DFT results

crystal & symmetry & system & functional & remark & result & measured \\
\hline
α-Ca & - & - & PBE+D3(BJ) & - & mean atomic volume 40.2 Å³/atom & volume 43.34 Å³/atom (diffraction) \\
YScTe3 & R3m & - & optB86b-vdW & - & net magnetization 0.00 μ_B/atom & - \\
ClNZn$_{2}$ & Pna2$_{1}$, orthorhombic & - & rev-vdW-DF2 & - & ρ 4.38 g/cm³; decomposition energy ΔE$_{d}$ (compound minus competing phases) -96 meV per atom & - \\
C$_{2}$SiTi & P$\bar{4}$m2, tetragonal & - & DFT (r2SCAN) & doubtful: it includes the strain energy of another functional's geometry & ΔE$_{f}$ -0.24 eV/atom & - \\
AsP$_{3}$Si$_{2}$Zn$_{2}$ & P222$_{1}$, orthorhombic & - & r²SCANh & - & calculated smallest direct band-gap energy E$_{g}$,dir 1.81 eV; ρ 3.78 g/cm³; decomposition energy ΔE$_{d}$ (compound minus competing phases) 6 meV per atom & - \\
IrO$_{5}$W & Amm2, orthorhombic & V$_{O}^{0}$ defect (next to 2 Ir and 1 W), 28-atom cell, chemical potentials of the pure elements & r²SCAN+rVV10 & doubtful: it includes the strain energy of another functional's geometry & formation energy 2.78 eV & - \\
double perovskite Ba$_{2}$INaO$_{6}$ & - & - & DFT-PBEsol & - & magnitude ratio of negative to positive mode contributions to the CTE at room temperature (PBEsol) 0.0 % & - \\
AuCl$_{2}$ & P$\bar{1}$, triclinic & - & hybrid DFT (HSE06) & - & calculated E$_{g}$ 1.41 eV & - \\